Simulation summary

| Compound | Symmetry | Case | Theory | Remark | Result | observed |
|---|---|---|---|---|---|---|
| Hf3Sn2SSe9 | P3m1 | - | r²SCAN+rVV10 | without LO-TO splitting | highest optical phonon frequency at Γ 300 cm-1 | - |
| Ba2PrOsO6 | Fm-3m | - | r2SCAN | 4f levels left out | calculated bandgap energy 0.73 eV | - |
| alpha-SbO2 | - | 600 K | r2SCAN | - | a-axis κ_ph within one 100 nm crystallite 3.0 W/(m·K); phonon thermal conductivity in the b direction inside one 100 nm grain 2.0 W/(m·K); lattice thermal conductivity along the c axis within a single 100 nm grain 2.2 W/(m·K) | - |
| HfCrSi | Pnma, #62 | - | r²SCAN+SOC | - | orbital moment of Hf for a-axis magnetisation -0.009 Bohr magnetons; orbital moment of Cr for a-axis magnetisation -0.031 Bohr magnetons; m_orb(Cr) for M ∥ c -0.029 Bohr magnetons | - |
| rhombohedral SmOF | - | C_O center | r²SCAN with HSE06 band edges | further charges may be stable; 4f levels left out | transition level ε(1-/2-) measured from the VBM 4.04 eV; transition level ε(1-/2-) measured down from the CBM 2.20 eV | - |
| Y2MnCo3Ge4 | P-4m2 | - | r2SCAN | - | PDOS(E_F) of yttrium 4d orbitals per eV per atom of Y 0.47; PDOS(E_F) of manganese 3d orbitals per eV per atom of Mn 0.36; PDOS(E_F) of cobalt 3d orbitals per eV per atom of Co 0.87; PDOS(E_F) of germanium 4s orbitals per eV per atom of Ge 0.024; PDOS(E_F) of germanium 4p orbitals per eV per atom of Ge 0.25 | - |
| Sc2Ni3Ge | R-3m, #166 | - | r2SCAN | - | Sc 3d orbital occupancy per atom 1.9; band center ε_3d − E_F of occupied Sc states -2.21 eV; Ni 3d orbital occupancy per atom 8.8; band center ε_3d − E_F of occupied Ni states -2.21 eV; Ge 4s orbital occupancy per atom 1.4; band center ε_4s − E_F of occupied Ge states -9.74 eV | - |
| Na2Cr(CO3)(PO4) | P21/m | - | r²SCAN+U | - | ΔE_hull 4 meV atom⁻¹; ρ_calc 2.86 g/cm^3 | - |
| Y3Pd2In | P4/mmm | - | r2SCAN | - | bare conduction-electron plasma energy E_p 4.95 eV; lowest bare plasma energy over all polarisations 4.56 eV; lowest plasmon energy 11.43 eV; opaque-surface solar absorptance α_sol 44 %; VLT (10 nm film) 33 %; width of the hyperbolic region 0.00 eV | - |
| MgYPdCu | F-43m, #216 | - | LDA | - | lowest zone-center optical phonon frequency (negative if imaginary) 83.47 cm-1 | - |
| C2H8FN4O4P | Cc, #9 | -1% uniaxial deformation along [001] | r²SCAN+rVV10 | - | atomic volume 8.9 A^3/atom | unstrained C2H8FN4O4P (Cc): volume = 9.40 Å³/atom (120 K, diffraction) |
| BaCaBiBr | R-3m, #166 | -1.5% uniaxial deformation along [1-100] | WC | - | m_h* (harmonic average over directions) 1.211 m0 | - |